r²SCAN predicts that GdPt₃B₂ in P6/mmm, #191 has a bulk elastic modulus of 222 GPa.
r²SCAN predicts that TiN (at 6 GPa) has a room-temperature resistivity of 15.2 μΩ·cm. In experiments on TiN (rock-salt, Fm-3m) at ambient pressure, the resistivity is 25 μΩ cm.
r2SCAN+D4 gives TiGeTeSe₂ in Pnma, #62 a heat of formation of -0.76 eV/atom.
DFT-LDA gives a sheet of 6H-CdI2 in P3m1 (4 layers) an energy of cleavage of 0.13 J/m^2.
a symmetry test for piezoelectricity gives Ba₂Ta₂O₇ in Cmcm, #63 a maximum piezoelectric energy-harvesting FOM (e31,f)²/(ε_0ε_r) of 0.0 GPa, a hydrostatic piezoelectric coefficient dh of 0.0 pC/N, a highest piezoelectric charge constant in shear of 0.0 pC/N and a k²_max (thickness-shear mode) of 0.0 %.
r2SCAN+rVV10 gives SrCd₂Cl₆ in P-31m, #162 a crystal density of 3.59 g/cm3, an energy relative to the most stable decomposition products of 26 meV per atom and an energy of cohesion of 3.29 eV/atom.
r²SCAN gives ScCoAl₅ in I4/mmm, #139 a modulus of rigidity of 77 GPa and an elastic modulus of 186 GPa.
DFT-LDA predicts that IrO2 in P42/mnm has a density of states within about 0.2 eV of the Fermi energy of 0.469 states/eV per atom.
GGA-PBEsol gives the (100) facet of NbWMoSi₆ in Fmm2, #42 (6.8 Å film) a surface formation energy of 2.40 J/m^2.
DFT-LDA predicts that CsCl-type ScAl (-1.2% biaxial strain in the (001) plane) (remark: doubtful: differences from other cells or methods may come from unequal k-meshes, smearings or other settings) has a softest optical mode frequency at q = 0 (negative if unstable) of 297.4 cm^-1.
r2SCAN+rVV10 predicts that Na2ZnH4 in I4/mmm has a heat of formation of -0.16 eV/atom.
HSE gives NaAsSe₂ in C2/c, #15 a calculated bandgap of 1.66 eV. In the lab, NaAsSe2 (Pc) shows an optical gap of 1.87 eV (roughly, from a Tauc plot that assumes a direct gap, at room temperature, by diffuse reflectance, on a powder).
GLLB-SC predicts that rock-salt SrTe in Fm-3m (-0.8% biaxial strain in the (001) plane) (remark: doubtful) has an effective mass of electrons of 0.36 m₀.
GGA-PBE gives MgAgGe in F-43m, #216 (no spin) a modulus of rigidity of 15 GPa and an elastic modulus of 43 GPa.
GGA-PBEsol gives rock-salt BaTe a lattice constant a of 6.949 angstrom, a crystal density of 5.244 g/cm3, a mean NN distance of 3.474 angstrom, a shortest Ba–X distance (X in the first shell) of 3.474 angstrom and a longest center-to-vertex distance in the Ba coordination polyhedron of 3.474 angstrom. In the lab, it shows a = 7.005 Å (B1) and a density of 5.13 g/cm³ (298 K).
GGA-PBE gives Ti₂FeP₂ in I-42d, #122 a crystal density of 4.81 g/cm3, an energy relative to the most stable decomposition products of 201 meV per atom, an energy of cohesion of 5.42 eV/atom and a DOS at the Fermi level of 0.28 per eV per atom.
GGA-PBEsol gives Ca4Cu3IrN4 in Cmmm a calculated bandgap of 0.00 eV.
GGA-PBEsol gives LaAuGe in P6₃mc, #186 (-0.75% biaxial strain in the (0001) plane) a strain energy Es of 1.453 meV per atom and an avg. in-plane stress (+ = tension) of -1.225 GPa.
r2SCAN with spin-orbit coupling gives Cs3Pb2F11 in I4/mmm a r²SCAN spin-splitting energy ΔE at the VBM of 0.000 meV, a Rashba parameter at the VBM (r2SCAN) of 0.00 eV Å, a r2SCAN spin splitting at the conduction band minimum of 0.000 meV, a CBM Rashba splitting parameter calculated with r²SCAN of 0.00 eV Å and a ΔE_valley (VBM, r2SCAN) of 0.000 meV.
r²SCAN predicts that K₃Cd₂In₂As₄ in I-4m2, #119 has a heat of formation of -0.45 eV/atom.
GGA-PBE predicts that IrCu in P4/mmm, #123 has a bulk elastic modulus of 228 GPa.
DFT-LDA gives zinc-blende CdTe in F-43m a V/N of 33.1 Å^3/atom. In experiments on it, the volume is 34.01 Å³/atom (diffraction).
r2SCAN+rVV10 predicts that NaCdP in P4/nmm, #129 has a crystal density of 4.24 g/cm3, an energy relative to the most stable decomposition products of 42 meV per atom and an energy of cohesion of 2.41 eV/atom.
r²SCAN predicts that Y2MgHfS6 in P21/c has a modulus of rigidity of 38 GPa and an elastic modulus of 97 GPa.